Within r²SCAN, Sc2Zr5O13 (R3) is found to have a ρ of 5.48 g cm⁻³, an energy relative to the most stable decomposition products of 42 meV per atom and an E_coh of 7.40 eV per atom. As measured, Sc2Zr5O13 (R-3) has a density of 5420 kg/m³, or 5.42 g/cm³.
triiron nitride (P6_322, No. 182) was studied in PBEsol, where its ρ equals 7.788 g cm⁻³, its avg. NN distance rNN equals 1.877 Å, its unit cell dimension a equals 4.579 Å, its c lattice constant equals 4.264 Å and its mean interatomic distance between iron and its 2 nearest neighbouring atoms equals 1.877 Å. In the lab, it shows a density of 7.36 g/cm³ and a = 4.698, c = 4.379 Å.
Within r²SCAN, Ni2Pt (I4_1/amd, No. 141) is found to have a ρ of 14.04 g cm⁻³, an energy relative to the most stable decomposition products of 5 meV per atom, an E_coh of 5.09 eV per atom and a DOS at EF of 1.20 per eV per atom.
Within r²SCAN, Co3Pt2 (Fdd2, No. 43) is found to have a ρ of 14.5 g cm⁻³.
Within r²SCAN+rVV10, a-Si0.76K0.24Ox (remark: a learned potential made the glass) is found to have a mass density of 2.222 g cm⁻³, a modulus of elasticity of 40.703 GPa, an average cation coordination number of 4.568, an average bond length of 2.039 Å and an energy of formation of -2.871 eV per atom.
Within r²SCAN+rVV10, wurtzite-derived zinc antimony nitride is found to have a ρ of 6.37 g cm⁻³, an energy relative to the most stable decomposition products of 30 meV per atom and an E_coh of 3.45 eV per atom.
Within LAK, K2LiVSi2 (P-4m2) is found to have a ρ of 2.12 g cm⁻³, an energy relative to the most stable decomposition products of 328 meV per atom and a DOS at EF of 0.12 per eV per atom.
Within r²SCAN, amorphous Fe39Co25P20B16 (remark: a learned potential made the glass) is found to have a mass density of 7.02 g cm⁻³.
Within r²SCAN, MgGa11Nb3O24 (Cm, No. 8) is found to have a ρ of 5.38 g cm⁻³, an energy relative to the most stable decomposition products of 22 meV per atom and an E_coh of 5.40 eV per atom.
Within r²SCAN+rVV10, La3Ni4Ga7 (C2/m, No. 12) is found to have a ρ of 7.58 g cm⁻³, an energy relative to the most stable decomposition products of 87 meV per atom, an E_coh of 4.39 eV per atom and a DOS at EF of 0.54 per eV per atom.
Within r²SCAN, Ni2Pd (P2/m, No. 10) is found to have a ρ of 10.10 g cm⁻³, an energy relative to the most stable decomposition products of 48 meV per atom, an E_coh of 4.41 eV per atom and a DOS at EF of 0.80 per eV per atom.
Within r²SCAN+U, vanadium antimonate (I4_1md, No. 109) is found to have a ρ of 5.94 g cm⁻³ and an energy relative to the most stable decomposition products of -18 meV per atom. When VSbO4 (P42/mnm) is measured, the density is 5980 kg/m³.
Within r²SCAN+U, Fe3Si2O8 (P21/c) is found to have a ρ of 4.08 g cm⁻³ and an energy relative to the most stable decomposition products of 44 meV per atom. When it is measured, the density is 3.967 g/cm³ (laihunite, directly measured, natural mineral).
Within r²SCAN+rVV10, amorphous hafnium yttrium aluminum oxynitride (Hf0.51Y0.28Al0.21O0.753N0.668) (remark: a learned potential made the glass) is found to have a mass density of 7.343 g cm⁻³, a modulus of elasticity of 126.423 GPa, an average cation coordination number of 5.413, an average bond length of 2.141 Å and an energy of formation of -2.666 eV per atom.
Within r²SCAN, FeV2S4 (C2/m, No. 12) is found to have a ρ of 4.08 g cm⁻³.
ZnAlAsSe (P3m1, No. 156) was studied in r²SCAN, where its ρ equals 4.48 g cm⁻³, its energy relative to the most stable decomposition products equals 7 meV per atom and its E_coh equals 3.35 eV per atom.
Within r²SCAN, Ru3Ni2Cu (P3m1, No. 156) (remark: doubtful) is found to have a ρ of 10.76 g cm⁻³.
Within r²SCAN+U, LiFeVO4 (Imma) is found to have a ρ of 4.07 g cm⁻³ and an energy relative to the most stable decomposition products of 66 meV per atom.
Within r²SCAN+rVV10, a-Ta0.58Y0.37Hf0.05O2.1 (remark: a learned potential made the glass) is found to have a mass density of 7.17 g cm⁻³.
Within PBEsol, MnRh2Al3 (P4/mmm) is found to have a ρ of 7.350 g cm⁻³, an avg. NN distance rNN of 2.549 Å, a unit cell dimension a of 2.935 Å, a c lattice constant of 8.963 Å and a mean distance d_avg of the 8 nearest atoms from the Rh site of 2.566 Å.
Within PBEsol, BaCaZn2Sn2 (P-3m1, No. 164) is found to have a ρ of 5.742 g cm⁻³, an avg. NN distance rNN of 2.918 Å, a unit cell dimension a of 4.664 Å, a c lattice constant of 8.375 Å and a mean distance d_avg of the 12 nearest atoms from the Ca site of 3.186 Å.
Within r²SCAN, BaScGaTe4 (P-42m, No. 111) is found to have a ρ of 4.845 g cm⁻³, an avg. NN distance rNN of 2.808 Å, a unit cell dimension a of 8.703 Å, a c lattice constant of 6.898 Å and a mean distance d_avg of the 4 nearest atoms from the Sc site of 2.795 Å.
Within r²SCAN, NiPt5 (I4/mmm, No. 139) is found to have a ρ of 19.47 g cm⁻³, an energy relative to the most stable decomposition products of 30 meV per atom, an E_coh of 5.55 eV per atom and a DOS at EF of 1.14 per eV per atom.
Within r²SCAN, MgMo6S8 (R-3, No. 148) is found to have a ρ of 5.20 g cm⁻³, an energy relative to the most stable decomposition products of 31 meV per atom, an E_coh of 4.83 eV per atom and a DOS at EF of 0.61 per eV per atom.
Within vdW-DF3-opt2, SbTeSe (C2/m, No. 12) is found to have a ρ of 6.08 g cm⁻³, an energy relative to the most stable decomposition products of 69 meV per atom and a DOS at EF of 0.27 per eV per atom.
amorphous aluminum hafnium silicon zirconium oxynitride (Al0.35Hf0.24Si0.24Zr0.17O1.589N0.157) was studied in r²SCAN+rVV10 (remark: a learned potential made the glass), where its mass density equals 5.17 g cm⁻³.
Within r²SCAN, MgAl3GeN5 (Pmn2_1, No. 31) (treated as non-magnetic) is found to have a ρ of 3.76 g cm⁻³ and an E_coh of 5.25 eV per atom.
Within r²SCAN, β-RbCuC2 is found to have a ρ of 2.89 g cm⁻³ and an E_coh of 4.73 eV per atom.
Within r²SCAN+rVV10, amorphous Sn68Al18In14 oxide (remark: a learned potential made the glass) is found to have a mass density of 6.19 g cm⁻³.
MgSc6VN8 (Fm-3m, No. 225) was studied in r²SCAN, where its ρ equals 4.35 g cm⁻³, its energy relative to the most stable decomposition products equals 51 meV per atom, its E_coh equals 6.19 eV per atom and its DOS at EF equals 0.15 per eV per atom.
Within r²SCAN+rVV10, a-Te0.36Sb0.33Ge0.31 (remark: a learned potential made the glass) is found to have a mass density of 5.75 g cm⁻³.
CaAl2O4 (P63) was studied in r²SCAN, where its ρ equals 2.94 g cm⁻³, its energy relative to the most stable decomposition products equals 20 meV per atom and its E_coh equals 6.25 eV per atom. Experimentally, CaAl2O4 (P21/c) has a density of 2.98 g/cm³ (printed as relative density).